DFT results

DSH run on Ba2WO5 (Pnma), uniaxial strain ∥ [001]: +3%, transverse dimensions constant finished: computed Eg = 5.51 eV; vs measured: unstrained Ba2WO5 (Pnma): band gap = 3.9 eV (powder, UV-vis diffuse reflectance)
DFT (r2SCAN) run on RuO2 (P42/mnm) finished: density of states within about 0.4 eV of the Fermi energy = 0.608 states/eV per atom
HSE06+D3(BJ) run on VPt3Se4Te4 (P3m1), AFM stacking of FM (0001) layers finished: density of states within about 0.4 eV of the Fermi energy = 0.192 states/eV per atom, maximum local spin moment = 1.976 μB
r²SCAN shifted to the HSE06 gap + spin-orbit coupling run on C12H12BiCl3N2 (P-1) finished: long-wavelength limit of the optical refractive index n∞ = 1.85, high-frequency dielectric constant = 3.41, refractive index at a wavelength of 589 nm = 1.90, birefringence Δn at long wavelengths = 0.193, birefringence at 589 nm = 0.211, constringence = 20